GGA-PBEsol predicts that As2 Sb1 Sc6 Se3 in C2/m (remark: without LO-TO splitting) has a highest zone-center phonon frequency of 303 cm⁻¹.
r2SCAN+U predicts that Hf1 Mg2 O6 V1 in P1 has an elastic constant (C45) of 4.6 GPa, an elastic constant (C46) of -0.4 GPa and an elastic constant (C56) of 7.5 GPa.
BLYP predicts that Al3 Ru1 in Cmcm (on the lattice of NiAl3) has a density of states within about 0.2 eV of the Fermi level of 0.393 states/eV per atom.
r²SCAN predicts that La2NiRh2 in Cmce has an absorption of a small sphere in water (400 to 700 nm) of 12 μm²/μm³ and an absorption of a small sphere in water (700 to 1350 nm) of 4.2 μm²/μm³.
DFT-LDA predicts that ordered Ga0.25Al0.75N in P-43m (+0.75% biaxial strain in the (001) plane) has a computed band gap of 3.28 eV. As measured, Ga0.25Al0.75N (alloy, P63mc) has a band gap of 5.2 eV (film, doped, 295 K, photoluminescence).
r²SCAN gives ZrIrIn2 in Cmcm a unscreened plasma energy of free electrons of 3.48 eV, a least unscreened plasma energy over polarisations of 2.00 eV, a lowest plasmon of 14.55 eV, a plasmonic quality −ε1/ε2 at 633 nm of 0.09, a sunlight absorbed by an opaque piece of 42 % and a daylight through a 10 nm film of 20 %.
HSE06 + spin-orbit coupling predicts that n-type carriers in Na2 O10 U1 W2 in P-1 (remark: The electrons are so heavy that they may hop rather than move in bands, which the calculation assumes) has a highest power factor over relaxation time (300 K) of 6.9 ×10¹⁰ W/(m K² s), a highest power factor over relaxation time (600 K) of 5.1 ×10¹⁰ W/(m K² s) and a highest power factor over relaxation time (900 K) of 4.1 ×10¹⁰ W/(m K² s).
r²SCAN predicts that Ca1 O6 Ru1 Sn1 in P-31c has a site moments (Ru) of 1.12 μB and a site moments (O) of 0.06 μB.
r2SCAN+rVV10 predicts that NaAuUSe3 in Cmcm has a largest spin moment within a sphere of 2.05 μB.
r²SCAN gives V3Ir4Al8 in Pm-3m a shear modulus of 96.2 GPa, a Young's modulus of 244 GPa, a Poisson ratio of 0.27, a density of 8.69 g/cm³, a hydrostatic bulk modulus of 178 GPa and a universal anisotropy index of 0.86.
r²SCAN predicts that Ca3Mg2Au4 in C2/m has a states at Fermi level with spin-orbit coupling of 0.45 per eV per atom.
PET-OMAD-S (machine-learned potential) predicts that SrAg2AlSe4 in I222 has a bulk modulus of 49 GPa.